## Sc2WO6 (#150)
r2SCAN results
largest thickness-shear coupling k²: 1.8 %
largest effective transverse piezoelectric coefficient of a clamped film: 1.16 C/m²
max. energy harvesting FoM: 4.9 GPa

## CH5NaO6P2 (P21/c)
r2SCAN+rVV10 results
conduction-band effective mass: 0.54 m₀

## Ni2In (#63), +3% strain applied along the [100] axis
PBEsol results
cell volume per atom: 13.4 Å^3/atom
lab value: unstrained Ni2In (P63/mmc): volume 13.56 Å³/atom (diffraction)

## amorphous Ti0.57Zr0.23Pb0.2Ox
r2SCAN+rVV10 results
remark: a learned potential made the glass
harmonic specific heat at 500 K: 0.527 kJ/(kg K)
harmonic specific heat at 600 K: 0.544 kJ/(kg K)

## Rb2PbGe2S6 (C2/c)
r2SCAN+rVV10 results
distance to the convex hull: 0.0 meV per atom
atomization energy per atom: 3.73 eV atom⁻¹
density ρ: 3.86 g cm⁻³
formation energy per atom including spin-orbit coupling: -0.861 eV atom⁻¹

## Ag2InBS4 (#82)
r2SCAN results
calculated E_gap: 1.46 eV

## petedunnite (CaZnSi2O6) (#15), neutral Si monovacancy (VSi), silicon-rich environment
r2SCAN results
formation energy before relaxation: 15.41 eV
variation of the total magnetic moment: 2 Bohr magnetons

## YAlO3 perovskite
PBE0 results
optical permittivity ε_opt: 3.69
lowest optical phonon frequency at Γ: 130 cm^-1
maximum phonon frequency ω_max at Γ (with NAC): 771 cm^-1
lab value: electronic permittivity 3.625 (orthorhombic distorted perovskite (Pbnm), single crystal, along b, 300 K, spectroscopic ellipsometry)

## Ni6Cu5Sn (#65)
r2SCAN results
Ni 3d orbital occupancy per atom: 9.0
nickel 3d band centre (filled states only, Fermi level at zero): -1.50 eV
Cu 3d orbital occupancy per atom: 9.7
copper 3d band centre (filled states only, Fermi level at zero): -2.90 eV
Sn 5s orbital occupancy per atom: 1.4
tin 5s band centre (filled states only, Fermi level at zero): -8.65 eV

## Hf2SnS2Se4 (#156)
vdW-DF-cx results
conduction-band effective mass: 0.45 m₀

## BaAl4Te7 (Pmn21)
r2SCAN + SOC results
spin splitting ΔE_VB: 0.00 meV
spin-splitting parameter α of the valence band: 0.12 eV Å
conduction-band spin splitting Δ_c: 0.00 meV
conduction-band spin-splitting coefficient α: 0.18 eV Å

## Pb3CdF8 (#221)
r2SCAN results
distance to the convex hull: 14 meV per atom
atomization energy per atom: 3.91 eV atom⁻¹
density ρ: 7.61 g cm⁻³
formation energy per atom including spin-orbit coupling: -2.430 eV atom⁻¹

## TlScTe2 (P63/mmc)
r2SCAN+rVV10 results
E_form: -1.08 eV atom⁻¹

## BiGaO3 (#62)
r2SCAN results
electron effective mass along b: 0.61 m₀
electron mass parallel to the c-axis: 0.97 m₀
electron m* (∥ a): 1.0 m₀

## La8AuAs3Te4 (#166)
r2SCAN+rVV10 results
La 5d orbital occupancy per atom: 2.1
La 4f orbital occupancy per atom: 0.2
lanthanum 4f band centre (filled states only, Fermi level at zero): -2.29 eV
Au 5d orbital occupancy per atom: 9.5
gold 5d band centre (filled states only, Fermi level at zero): -5.08 eV
As 4s orbital occupancy per atom: 1.5

## Mo2Se3S (P3m1), Se vacancy, site 1a at 0 0 0.62, in the growth that favours it most
r2SCAN+rVV10 with HSE06 band edges results
remark: further charges may be stable
ΔE_f(q = 0) with the Fermi energy at the VBM: 1.78 eV
ΔE_f(q = -1) with the Fermi energy at the VBM: 2.85 eV
ΔE_f(q = -2) with the Fermi energy at the VBM: 4.34 eV